r2SCAN predicts that Zr2MnIn [Pmma] (remark: metallic, and in good metals electrons carry most of the heat) has a T_Debye of 230 K and a minimum lattice thermal conductivity of 0.59 W/m·K.

r2SCAN+D3(BJ) predicts that UO₂Br [Cmcm, #63] (ε_[100] = +2.4%, uniaxial) has a volume of 21.2 Å³/atom. In experiments on unstrained UO2Br (Cmcm), the volume is 20.63 Å³/atom (diffraction).

r2SCAN predicts that Cs2SrPuO4 [P2/m] has an energy above the ground-state hull of 0.0 meV/atom, a cohesive energy per atom of 4.80 eV atom⁻¹, a density of 6.86 g/cm^3 and a SOC-corrected formation energy of -2.594 eV atom⁻¹.

r2SCAN gives Sn₃Pt₁₂Mn [P4/mmm, #123] a modulus of rigidity of 71 GPa and an E-modulus of 193 GPa.

r2SCAN predicts that LiCu₂BP₂O₁₀H₂ [C2/c, #15] has a bulk modulus B of 67 GPa.

r2SCAN+rVV10 predicts that SnY₆Si₂Te₃ [C2/m, #12] has a modulus of rigidity of 39.2 GPa, an E-modulus of 97.5 GPa, a negative ratio of transverse to axial strain of 0.24, a density of 5.37 g/cm^3, a bulk modulus under hydrostatic loading of 62.9 GPa and an elastic anisotropy index Aᵁ of 0.94.

r2SCAN gives Hf₃Y₅N₈ [R3̄m, #166] an interband ε2 at 3 eV of 1.6 and an interband ε2 at 5 eV of 4.2.

r2SCAN+U predicts that K4CeHo3O8 [R-3m] has a closest Ho–O contact distance of 2.29 angstrom, a closest Ce–O contact distance of 2.39 angstrom and a closest K–O contact distance of 2.74 angstrom.

PBEsol predicts that Tc₂Ba₆N₆O [R3̄, #148] has a bulk modulus B of 57 GPa.

r2SCAN gives IrGeAs [P2₁/c, #14] a DOS at EF with SOC of 0.02 per eV per atom.

r2SCAN predicts that ZrNbGa [I4/mmm] (+3% uniaxial strain along [110], other dimensions held) has an average nearest-neighbor distance ⟨dNN⟩ of 2.777 angstrom, a minimum first-shell coordination distance d_min of Nb of 2.726 angstrom and a longest Nb–X distance (X = first-shell neighbor) of 2.831 angstrom.

r2SCAN gives K3Y2HfS6 [C2/m] a bare conduction-electron plasma energy Ep of 2.13 eV, a minimum Drude plasma frequency over polarization directions of 1.28 eV, a lowest plasmon energy of 1.15 eV, a width of the transparent region above the plasmon frequency of 2.24 eV, a solar absorptance of an opaque sample of 78 % and a visible transmittance T_vis at a film thickness of 10 nm of 92 %.

PET-OMat-S (machine-learned potential) predicts that Pb₆S₂SeTe₃ [Pmmm, #47] (-1.5% biaxial strain parallel to (001)) has a strain energy per atom of 3.598 meV/atom and a direction-averaged in-plane stress σip (positive for tension) of -1.218 GPa.

r2SCAN predicts that AgCaSi [Imm2, #44] has an average atomic basin volume of calcium from Bader analysis of 13.6 Å^3, an average atomic basin volume of silver from Bader analysis of 24.3 Å^3 and an average atomic basin volume of silicon from Bader analysis of 23.7 Å^3.

r2SCAN with HSE06 band edges gives the interface between Zn and β-Ga₂O₃(001) (remark: this method failed its lab check) an electron Schottky barrier of 0.65 eV and a hole Schottky barrier of 3.53 eV.

r2SCAN predicts that β-MgSO₄ has a F_vib(50 K) of 97 meV/atom, a F_vib(100 K) of 96 meV/atom, a F_vib(200 K) of 89 meV/atom, a F_vib(298 K) of 76 meV/atom, a F_vib(600 K) of 6 meV/atom and a F_vib(1000 K) of -137 meV/atom.